AlGaO3(0001) surface (space group R-3, No. 148), 8.9 Å thick film | HSE06@PBE | surface electron affinity: 2.7 eV
bcc Li, under an applied pressure of 0.5 GPa | DFT-PBEsol | e-ph coupling constant: 0.488 | electronic mean free path at T = 300 K: 11.30 nm; vs experiment: Li (phase not stated) at ambient pressure: electron–phonon coupling constant = 0.25 (point-contact (transport-like) lambda, free-electron model, point-contact spectroscopy)
fcc Ca, (111) biaxial strain, ε = +2% | DFT-r2SCAN | electron-phonon resistivity at 300 K: 5 micro-ohm cm; vs experiment: unstrained Ca (Fm-3m): resistivity = 3.36 μΩ cm (293 K)
AlB2-type B2Sc (space group P6/mmm, No. 191), strained +1.5% in shear between [11-20] and [1-100] | DFT-r2SCAN | calculated energy band gap: 0.0 eV; vs experiment: unstrained B2Sc (P6/mmm): band gap = 0 eV (a metal, no gap)
Cl2NbS2 (space group Cmce, No. 64) | r2SCAN+rVV10 | ρ: 3.47 g/cc | formation energy ΔEcp relative to the most competing phases: -51 meV atom⁻¹ | cohesive energy per atom: 4.39 eV/atom; vs experiment: Cl2NbS2 (monoclinic, C2/m): density = 3.45 g/cm³ (X-ray density)
GeSiC2 (space group P-4m2) | DFT (LDA) | calculated minimum direct energy gap: 1.865 eV
P2S3 (space group Pnma, No. 62) | PBE+D3(BJ) | me*: 0.35 mₑ
AlAs2MnNa (space group Pmm2, No. 25) | DFT-r2SCAN | ρ: 3.53 g/cc | cohesive energy per atom: 3.28 eV/atom
AlF6Li2Rb (space group R-3, No. 148) | DFT-r2SCAN | ρ: 2.89 g/cc | cohesive energy per atom: 4.74 eV/atom
F6NaRb2Rh (space group Fm-3m, No. 225), fixed K2NaRhF6 cell | vdW-DF-cx | calculated energy band gap: 2.0 eV
B2K2NiS5 (space group P2/c, No. 13) | DFT-r2SCAN | ρ: 2.08 g/cc | formation energy ΔEcp relative to the most competing phases: 73 meV atom⁻¹ | cohesive energy per atom: 4.19 eV/atom
CdI2-type Te2Ti, fixed ZrTe2 cell | DFT-HSE06 | calculated energy band gap: 0.0 eV; vs experiment: unstrained Te2Ti (P-3m1): band gap = 0 eV (metallic, no gap)
BaO5Si2 (space group Pmn21, No. 31) | DFT-HSE06 | calculated energy band gap: 6.7 eV
LaMg2 (space group Fd-3m, No. 227) | DFT-PBE | density of states N(E) averaged over approximately EF ± 0.2 eV: 0.909 states/eV per atom
RbSnTe4Tl3 (space group P-43n, No. 218) | r2SCAN+rVV10 | average volume per atom: 39 Å^3/atom
AgGaGeSe4 (space group I-4, No. 82) | DFT-r2SCAN | calculated Eg (direct): 1.69 eV; vs experiment: Ag0.5Ga0.5Ge0.5Se2 (alloy, I-42d): band gap = 2.01 eV (UV-Vis diffuse reflectance)